DFT results

Within DFT-r2SCAN, Co5Y8 [P21/c] is found to have a volume of 23.9 Å³ per atom. In the lab, it shows a volume of 23.95 Å³/atom (diffraction).